First-principles data

r2SCAN+rVV10 predicts that Pu2Rb3Te6Th in C2/m has an average volume per atom of 39.0 Å³/atom.

r2SCAN+rVV10 predicts that C4H12CuN10O2 in P21/c has an average volume per atom of 8.8 Å³/atom. Measurements on it find a volume of 9.33 Å³/atom (294 K, diffraction).

PBEsol gives CoFeRu4Sc6 in P4/mmm (+3% [100] uniaxial strain) an average volume per atom of 15.8 Å³/atom.

HSE06 predicts that Cu5Ru in P4/mmm has an average volume per atom of 12.2 Å³/atom.

r²SCAN gives CuMg3PdPtY3 in P-6 an average volume per atom of 21.3 Å³/atom.

PET-OMat-S (machine-learned potential) gives AlAs3B3Sb in Pm an average volume per atom of 17.3 Å³/atom.

AM05 gives F6NaRu in R-3 an average volume per atom of 15.3 Å³/atom.

r²SCAN gives Gd4PtCd in F-43m an average volume per atom of 27.5 Å³/atom.